DFT results

According to HSE06@PBE, CdAs<sub>2</sub> (No. 98) (at 0.5 GPa) has a calculated bandgap of 0.91 eV. Experiment gives CdAs2 (tetragonal, I4122) at ambient pressure a band gap of 1.0 eV.

At the hybrid DFT (HSE06) level, AgBiP<sub>2</sub>S<sub>6</sub> (No. 146) shows a calculated bandgap of 2.96 eV. Measurements on AgBiP2S6 (P-1) find a band gap of 1.7 eV (powder, 295 K, diffuse reflectance).

According to DFT (r2SCAN), c-BAs (+3% biaxial strain in the (001) plane, other dimensions held) has a calculated bandgap of 0.99 eV. When unstrained BAs (F-43m) is measured, the band gap is 1.8 eV (approximate value).

At the hybrid DFT (HSE06) level, NaLuTiO<sub>4</sub> (No. 129) shows a calculated bandgap of 3.96 eV.

At the hybrid DFT (HSE06) level, Ca(ClO<sub>2</sub>)<sub>2</sub> (No. 12) shows a calculated bandgap of 4.17 eV.

According to DFT (r2SCAN), La<sub>6</sub>CdIn (No. 155) has a calculated bandgap of 0.00 eV.

At the r²SCAN+rVV10 level, L21 LaAg<sub>2</sub>In shows a calculated bandgap of 0.00 eV.

At the DFT-PBEsol level, ordered Cs<sub>0.75</sub>Rb<sub>0.25</sub>Br (No. 221) shows a calculated bandgap of 4.25 eV.